First-principles data

compound & symmetry & case & expt. & method & bulk modulus B$_{0}$ [GPa] \\
\hline
Cu$_{2}$CoSiO$_{5}$ & C2/m, No. 12 & - & - & r²SCAN+U & 126 \\
NiB & Cmcm & - & - & r2SCAN & 278 \\
Nd$_{5}$Bi$_{3}$ & P6$_{3}$/mcm, No. 193 & - & - & r2SCAN & 58 \\
CaPd$_{3}$Ga$_{2}$ & P6/mmm, No. 191 & - & - & r2SCAN & 117 \\
Ca$_{4}$BiSb$_{3}$ & P3m1, No. 156 & - & - & r2SCAN & 38 \\
ZnCoO$_{3}$ & P-1, No. 2 & - & - & r²SCAN+U & 192 \\
ordered CdSe$_{0.5}$Te$_{0.5}$ & Pmn2$_{1}$, No. 31 & - & - & PET-MAD-S 1.6+D3(BJ) (machine-learned potential) & 44 \\
W$_{2}$IrRu & P4/mmm, No. 123 & - & - & PBEsol & 349 \\
Ba$_{3}$PbO$_{4}$ & Cmmm, No. 65 & - & - & MACE-MPA-0 (machine-learned potential) & 71 \\
La$_{2}$MnO$_{4}$ & P4$_{2}$/ncm, No. 138 & - & - & r²SCAN+U & 126 \\
Ta$_{6}$AgPd$_{3}$ & Amm2, No. 38 & - & - & PBEsol & 209 \\
Cu$_{3}$SiO$_{5}$ & C2/m, No. 12 & - & - & r²SCAN+U & 123 \\
Zn$_{2}$Be$_{2}$Se$_{3}$S & C2, No. 5 & - & - & r2SCAN & 76 \\
Co$_{2}$Al$_{2}$Ge & P-3m1, No. 164 & - & - & PBEsol & 163 \\
In$_{7}$As$_{2}$Sb$_{5}$ & R3m, No. 160 & - & - & PBEsol & 45 \\
BaGeF & R-3m, No. 166 & - & - & r2SCAN & 53 \\
cubic perovskite rubidium calcium fluoride & - & - & bulk modulus 50 GPa (295 K, high-pressure neutron powder diffraction) & BEEF-vdW & 45 \\
Cu$_{3}$SbTe$_{4}$ & I-42m, No. 121 & - & - & r²SCAN+rVV10 & 57 \\
Hg3STe2 & P3m1 & on the lattice of Cd3STe2 & - & GAM & 35 \\
Bi3MnSe6 & R3 & - & - & r²SCAN+rVV10 & 54 \\
Gd$_{2}$RuO$_{6}$ & C2/c, No. 15 & - & - & r2SCAN & 126 \\
Sr$_{4}$ZnGa$_{2}$ & I4/mmm, No. 139 & - & - & r2SCAN & 26 \\
Ge$_{3}$C & P6$_{3}$mc, No. 186 & - & - & PET-MAD-S 1.6 (machine-learned potential) & 95 \\
Cu$_{3}$Zn$_{2}$Al$_{2}$ & R-3m, No. 166 & - & - & r2SCAN & 119 \\